Simulation summary

Q: What does PBEsol+DMFT give for Hf2FeIn (#123)?
A: The Sommerfeld constant is 18.192 mJ/(mol K²).

Task: estimate the r²SCAN result for MgCuP (#129).
Answer: third-law entropy at 298.15 K 89.01 J/(mol K)

Q: What does r²SCAN give for PdTiF6 (R-3)?
A: The isochoric molar heat capacity at 50 K is 35.2 J/(mol K), the isochoric molar heat capacity at 100 K is 83.2 J/(mol K), the isochoric molar heat capacity at 200 K is 140.0 J/(mol K), the isochoric molar heat capacity at 298 K is 165.6 J/(mol K), the isochoric molar heat capacity at 600 K is 189.6 J/(mol K) and the isochoric molar heat capacity at 1000 K is 196.0 J/(mol K).

Q: What does r²SCAN give for ZrMn6GaSn5 (#187)?
A: The formation energy relative to the convex hull is 18 meV atom⁻¹, the cohesive energy per atom is 3.56 eV/atom, the electronic density of states at the Fermi level N(E_F) is 0.57 per eV per atom, the bare Sommerfeld coefficient is 17.3 mJ/(mol K²), the D_calc is 7.63 g/cm³ and the SOC-corrected formation energy is -0.158 eV/atom.

Q: What does r2SCAN+rVV10 give for Sc5ZrSb6 (#12)?
A: The formation energy relative to the convex hull is 9 meV atom⁻¹, the cohesive energy per atom is 4.72 eV/atom, the electronic density of states at the Fermi level N(E_F) is 0.25 per eV per atom, the bare Sommerfeld coefficient is 7.1 mJ/(mol K²), the D_calc is 5.80 g/cm³ and the SOC-corrected formation energy is -1.073 eV/atom.

Task: estimate the PBEsol+DMFT result for CoPdAs6 (C2/m).
Answer: Sommerfeld constant 11.664 mJ/(mol K²)

Task: estimate the r2SCAN+U result for RbV2WO8 (#12).
Answer: formation energy relative to the convex hull 46 meV atom⁻¹, electronic density of states at the Fermi level N(E_F) 0.08 per eV per atom, bare Sommerfeld coefficient 2.2 mJ/(mol K²), D_calc 4.00 g/cm³ and Fermi-level density of states g(E_F) in the presence of SOC 0.08 per eV per atom

Task: estimate the r²SCAN result for Ca3Ag4Ga4 (#71).
Answer: formation energy relative to the convex hull 53 meV atom⁻¹, cohesive energy per atom 3.01 eV/atom, electronic density of states at the Fermi level N(E_F) 0.44 per eV per atom, bare Sommerfeld coefficient 11.4 mJ/(mol K²) and D_calc 5.85 g/cm³

Q: What does r²SCAN give for WAlGe (#43)?
A: The formation energy relative to the convex hull is 40 meV atom⁻¹, the cohesive energy per atom is 5.20 eV/atom, the electronic density of states at the Fermi level N(E_F) is 0.45 per eV per atom, the bare Sommerfeld coefficient is 3.18 mJ/(mol K²), the D_calc is 10.52 g/cm³ and the SOC-corrected formation energy is -0.039 eV/atom.

Q: What does r²SCAN give for YZnIn (#187)?
A: The formation energy relative to the convex hull is 56 meV atom⁻¹, the cohesive energy per atom is 3.20 eV/atom, the electronic density of states at the Fermi level N(E_F) is 0.54 per eV per atom, the bare Sommerfeld coefficient is 3.84 mJ/(mol K²) and the D_calc is 6.60 g/cm³.

Task: estimate the PBEsol+DMFT result for C49 titanium disilicide (TiSi2) (biaxial ε_∥ = -1%, (100) plane).
Answer: Sommerfeld constant 1.866 mJ/(mol K²)
In the lab, TiSi2 (Fddd) shows a Sommerfeld coefficient of 3.36 mJ/(mol K²) (from 1.6 to 22 K, from the heat capacity, on a single crystal).

Q: What does r²SCAN give for ScHf2Ti3N6 (#12)?
A: The formation energy relative to the convex hull is 35 meV atom⁻¹, the cohesive energy per atom is 6.92 eV/atom, the electronic density of states at the Fermi level N(E_F) is 0.36 per eV per atom, the bare Sommerfeld coefficient is 10.3 mJ/(mol K²), the D_calc is 8.29 g/cm³ and the SOC-corrected formation energy is -1.959 eV/atom.

Q: What does GGA-PBEsol give for Pd6SnPb (#225)?
A: The mean linear expansion coefficient α at room temperature is 12.56 ppm/K, the Grüneisen coefficient at a temperature of 300 K is 2.545, the isobaric heat capacity C_p at room temperature is 199.92 J/(mol K) and the third-law entropy at 298.15 K is 315.68 J/(mol K).

Task: estimate the r2SCAN+rVV10 result for BaCd2SbP (#156).
Answer: formation energy relative to the convex hull 35 meV atom⁻¹, cohesive energy per atom 2.93 eV/atom, electronic density of states at the Fermi level N(E_F) 0.005 per eV per atom, bare Sommerfeld coefficient 0.055 mJ/(mol K²), D_calc 5.96 g/cm³ and SOC-corrected formation energy -0.683 eV/atom

Task: estimate the harmonic phonons (r2SCAN+rVV10, with PBEsol+U's Born charges) result for CuV2O6 (P-1).
Answer: upper edge divided by lower edge of the lowest-frequency gap in the r2SCAN phonon spectrum (set to 1 without a gap) 1, r2SCAN ZPE 75.4 meV atom⁻¹, S_vib(298 K, r2SCAN) 159.3 J/(mol K) and harmonic heat capacity C_V at 298 K (r2SCAN) 162.0 J/(mol K)
Experimentally, CuV2O6 (P-1) has a heat capacity of 175.1 J/(mol K) (powder, 320 K, DSC).

Q: What does r²SCAN give for Ca2Sb2O7 (Imma)?
A: The phonon entropy at 50 K is 11 J/(mol K), the phonon entropy at 100 K is 48 J/(mol K), the phonon entropy at 200 K is 134 J/(mol K), the phonon entropy at 298 K is 209 J/(mol K), the phonon entropy at 600 K is 373 J/(mol K) and the phonon entropy at 1000 K is 506 J/(mol K).

Q: What does r²SCAN give for Sc2AuSn (#139)?
A: The formation energy relative to the convex hull is 107 meV atom⁻¹, the cohesive energy per atom is 4.39 eV/atom, the electronic density of states at the Fermi level N(E_F) is 0.63 per eV per atom, the bare Sommerfeld coefficient is 6.00 mJ/(mol K²), the D_calc is 8.19 g/cm³ and the SOC-corrected formation energy is -0.724 eV/atom.

Q: What does PBEsol+DMFT give for ScHf4Fe5 (#123) (keeping the ScTa4Fe5 lattice)?
A: The Sommerfeld constant is 7.39 mJ/(mol K²).

Q: What does r²SCAN give for Ca6In5Bi (#65)?
A: The formation energy relative to the convex hull is 61 meV atom⁻¹, the cohesive energy per atom is 2.86 eV/atom, the electronic density of states at the Fermi level N(E_F) is 0.34 per eV per atom, the bare Sommerfeld coefficient is 9.7 mJ/(mol K²), the D_calc is 4.92 g/cm³ and the SOC-corrected formation energy is -0.628 eV/atom.

Task: estimate the r²SCAN result for Ti2Ge3Si (#20).
Answer: isochoric molar heat capacity at 50 K 25.2 J/(mol K), isochoric molar heat capacity at 100 K 78.0 J/(mol K), isochoric molar heat capacity at 200 K 123.6 J/(mol K), isochoric molar heat capacity at 298 K 136.8 J/(mol K), isochoric molar heat capacity at 600 K 146.4 J/(mol K) and isochoric molar heat capacity at 1000 K 148.2 J/(mol K)

Q: What does r²SCAN give for ScMg14Ag (#123)?
A: The formation energy relative to the convex hull is 33 meV atom⁻¹, the cohesive energy per atom is 1.94 eV/atom, the electronic density of states at the Fermi level N(E_F) is 0.37 per eV per atom, the bare Sommerfeld coefficient is 13.9 mJ/(mol K²) and the D_calc is 2.33 g/cm³.

Q: What does r²SCAN give for VNi12Al3 (#123)?
A: The formation energy relative to the convex hull is 1 meV atom⁻¹, the cohesive energy per atom is 4.84 eV/atom, the electronic density of states at the Fermi level N(E_F) is 0.52 per eV per atom, the bare Sommerfeld coefficient is 19.5 mJ/(mol K²) and the D_calc is 7.95 g/cm³.

Q: What does PET-OMAD-S (machine-learned potential) give for TiPtSi (#62)?
A: The lowest zone-center optical phonon frequency (negative if imaginary) is 78.79 cm⁻¹, the mean linear expansion coefficient α at room temperature is 8.731 ppm/K, the Grüneisen coefficient at a temperature of 300 K is 1.933, the isobaric heat capacity C_p at room temperature is 67.53 J/(mol K) and the third-law entropy at 298.15 K is 82.29 J/(mol K).

Q: What does r2SCAN+rVV10 give for Tl2Sc2TeS6 (#12)?
A: The isochoric molar heat capacity at 50 K is 87 J/(mol K), the isochoric molar heat capacity at 100 K is 167 J/(mol K), the isochoric molar heat capacity at 200 K is 235 J/(mol K), the isochoric molar heat capacity at 298 K is 255 J/(mol K), the isochoric molar heat capacity at 600 K is 270 J/(mol K) and the isochoric molar heat capacity at 1000 K is 273 J/(mol K).